Simulation summary

compound	symmetry	functional	volume [A^3/atom]	observed
Ca$_3$ZrNb$_2$N$_6$	C2/m, no. 12	r²SCAN	12.4	-
B2 MnNi	-	r²SCAN	12.5	volume 13.23 Å³/atom (diffraction)
Sr$_3$Mn$_2$Sn$_7$	Cmmm, no. 65	r²SCAN	27.9	-
V2Fe	P-3m1	r²SCAN	12.8	-
Sr$_2$CuO$_2$Cl	R$\bar{3}$m, no. 166	r2SCAN+U+rVV10	21.0	Sr2CuO2Cl (P3121): volume 21.34 Å³/atom (diffraction)
PdZn$_2$In	P6$_3$/mmc, no. 194	r²SCAN	17.2	-
KAgScCl$_5$	C2/c, no. 15	r2SCAN+rVV10	26.4	-
MoB$_2$O$_6$	C2, no. 5	HSE	16.0	-